Task: estimate the r²SCAN+rVV10 result for a film of AlP (111)A (F-43m) on Si3N4 (0001) (P63/m).
Answer: work of separation 2.93 J/m², shortest distance across 1.83 Å and interface dipole -1.44 eV

Task: estimate the r²SCAN+rVV10 result for NbWS5 (Pm).
Answer: energy of formation -0.91 eV/atom

Task: estimate the r2SCAN result for VMoMnFeAl (R3m, no. 160).
Answer: quadrupole coupling size (Mo) 0.227 MHz, highest NQR line (Mo) 0.068 MHz, field gradient Vzz (Mn) -2.38 ×10²¹ V/m², field gradient's asymmetry (Mn) 0.00, quadrupole coupling size (Mn) 19.0 MHz and highest NQR line (Mn) 5.70 MHz

Q: What does r²SCAN+rVV10 give for La10Tc2Br15 (P-1, no. 2)?
A: The field gradient Vzz (Tc) is -36.6 ×10²¹ V/m², the field gradient's asymmetry (Tc) is 0.23, the quadrupole coupling size (Tc) is 114 MHz and the highest NQR line (Tc) is 19.0 MHz.

Q: What does r2SCAN give for the (101) surface of Ta6Mo5Mn (Immm) (ending in half a plane of MoMn over 2 Ta)?
A: The surface energy is 3.04 J/m2.

Experimentally, Bi2Te3 (R-3m) has a bulk modulus of 28.1 GPa (powder, equation-of-state fit below 3.2 GPa).
Task: estimate the r²SCAN+D3, Reuss's bound, as under hydrostatic pressure result for tellurobismuthite (Bi2Te3).
Answer: bulk modulus 27 GPa

Q: What does r²SCAN+SOC give for electron transport in GaAlSe3 (Cc, no. 9)?
A: The Seebeck coefficient at 900 K (doping 1e+18 per cm³) is -601 μV/K, the Seebeck coefficient at 900 K (doping 1e+19 per cm³) is -404 μV/K, the Seebeck coefficient at 900 K (doping 1e+20 per cm³) is -217 μV/K and the Seebeck coefficient at 900 K (doping 1e+21 per cm³) is -76 μV/K.

Task: estimate the PET-OMat-S (machine-learned potential) result for TaTi2Ru (P4/mmm, no. 123).
Answer: lowest optical phonon at the zone centre (negative if imaginary) 126.7 cm⁻¹

Task: estimate the r2SCAN result for Pd5Ga2 (Pnma, no. 62).
Answer: interband ε2 (0.5 eV) 70, interband ε2 (0.75 eV) 71, interband ε2 (1 eV) 48, interband ε2 (1.25 eV) 36, interband ε2 (1.5 eV) 35 and interband ε2 (2 eV) 22

Q: What does r2SCAN give for antimony-121 Mössbauer spectra of Ti4C2SbAs (P-6m2, no. 187)?
A: The isomer shift against InSb (Sb) is -0.15 mm/s, the quadrupole coupling (Sb) is 12.30 mm/s, the field gradient Vzz (Sb) is -28.1 ×10²¹ V/m² and the field gradient's asymmetry (Sb) is 0.00.

Task: estimate the r²SCAN+U result for PbCuP2O7 (P21/c).
Answer: net moment 0.00 μB/atom

Q: What does r2SCAN give for K2Ni2USe4 (P-1, no. 2)?
A: The states at the Fermi level per eV per atom of its element (Ni 3d) is 0.51, the states at the Fermi level per eV per atom of its element (U 6d) is 0.13, the states at the Fermi level per eV per atom of its element (U 5f) is 0.88 and the states at the Fermi level per eV per atom of its element (Se 4p) is 0.053.

Task: estimate the r2SCAN result for GdYO2(OH)2 (Pm, no. 6).
Answer: electrons per atom (filled shells, O 2p) 4.9, band centre from the valence band top (filled shells, O 2p) -2.09 eV, electrons per atom (filled shells, H 1s) 0.3 and band centre from the valence band top (filled shells, H 1s) -5.81 eV

Task: estimate the r²SCAN+rVV10 result for BaAu2BiSb (P21/m, no. 11).
Answer: computed band gap with spin-orbit coupling 0.00 eV

Q: What does r²SCAN+rVV10 give for antimony-121 Mössbauer spectra of RbCu2SbBr6 (R-3, no. 148)?
A: The isomer shift against InSb (Sb) is -9.58 mm/s, the quadrupole coupling (Sb) is 0.59 mm/s, the field gradient Vzz (Sb) is -1.35 ×10²¹ V/m² and the field gradient's asymmetry (Sb) is 0.00.

Q: What does r²SCAN+rVV10 give for K3Sc2HfTe6 (C2/m, no. 12)?
A: The plasma frequency is 1.94 eV, the rms Fermi velocity is 3.18 ×10⁵ m/s, the resistivity times mean free path is 44.0 ×10⁻¹⁶ Ω m², the lowest plasma frequency is 0.89 eV, the highest plasma frequency is 2.29 eV and the resistivity times mean free path along best axis is 31.7 ×10⁻¹⁶ Ω m².